Simulation summary

Q: What does r2SCAN+U give for MnBaRbO4 in Pnma, No. 62?
A: The V/N is 17 Å^3/atom.

Q: What does DFT (r2SCAN) give for Re3Ba5O15F in P63cm, No. 185?
A: The V/N is 17 Å^3/atom.

Task: estimate the DFT (r2SCAN) result for RuFe3Nb2 in P63/mmc, No. 194.
Answer: V/N 14 Å^3/atom

Task: estimate the DFT (r2SCAN) result for SnPdSb in P21/c, No. 14.
Answer: V/N 23 Å^3/atom

Q: What does r2SCAN+rVV10 give for AcNO5H2 in P21, No. 4?
A: The V/N is 11 Å^3/atom.

Q: What does DFT (r2SCAN) give for CaSrBN2I in R3m, No. 160?
A: The V/N is 22 Å^3/atom.

Task: estimate the DFT (PBEsol) result for Zn3Au4Mn in P4/mmm, No. 123 (remark: not the ground state).
Answer: V/N 15 Å^3/atom

Task: estimate the hybrid DFT (HSE06) result for Nb3TiZr4Ge4 in I-42m, No. 121.
Answer: V/N 18 Å^3/atom

Task: estimate the r2SCAN+U+rVV10 result for Fe2AgKBr8 in P-3, No. 147.
Answer: V/N 31 Å^3/atom

Q: What does optB88-vdW give for Ru2LaSiAs in I4mm, No. 107?
A: The V/N is 19 Å^3/atom.

Task: estimate the rVV10 result for SnAsSe in Pnna, No. 52.
Answer: V/N 30 Å^3/atom

Task: estimate the hybrid DFT (HSE06) result for SnMnF6 in R-3, No. 148.
Answer: V/N 16 Å^3/atom
Measurements on it find a volume of 14.93 Å³/atom (diffraction).

Q: What does r2SCAN+rVV10 give for Sc3Se3S in Cm, No. 8?
A: The V/N is 22 Å^3/atom.

Task: estimate the DFT (r2SCAN) result for V3ZrC in Pnma, No. 62.
Answer: V/N 13 Å^3/atom

Q: What does DFT (r2SCAN) give for ZnRh5Sc2Si2 in P4/mbm, No. 127?
A: The V/N is 15 Å^3/atom.

Task: estimate the PET-OMat-S (machine-learned potential) result for Ni7V in Fm-3m, No. 225.
Answer: V/N 11 Å^3/atom

Task: estimate the DFT (r2SCAN) result for germanium(IV) sulfide in I-42d, No. 122 (biaxially strained by -1.5% in the (001) plane).
Answer: V/N 24 Å^3/atom
As measured, unstrained GeS2 (I-42d) has a volume of 22.88 Å³/atom (diffraction).

Task: estimate the HSE06+D3 result for rock-salt AgCl in Fm-3m.
Answer: V/N 21 Å^3/atom
As measured, AgCl (Fm-3m) has a volume of 21.33 Å³/atom (diffraction).

Task: estimate the DFT (r2SCAN) result for In2C3N6 in C2/m, No. 12.
Answer: V/N 12 Å^3/atom

Task: estimate the DFT (r2SCAN) result for Sr5Ge2 in C2/c, No. 15.
Answer: V/N 38 Å^3/atom

Task: estimate the DFT (r2SCAN) result for Ir3RhNb2 in Cmmm, No. 65.
Answer: V/N 15 Å^3/atom

Task: estimate the DFT (PBEsol) result for orthorhombic Ni3Ta (biaxially strained by -1.5% in the (001) plane).
Answer: V/N 12 Å^3/atom
Measurements on unstrained Ni3Ta (Pmmn) find a volume of 12.34 Å³/atom (diffraction).

Task: estimate the DFT (PBEsol) result for AgAu3Sr2 in Fmmm, No. 69.
Answer: V/N 25 Å^3/atom

Q: What does DFT (r2SCAN) give for Pd5C3Bi in P-3m1, No. 164?
A: The V/N is 15 Å^3/atom.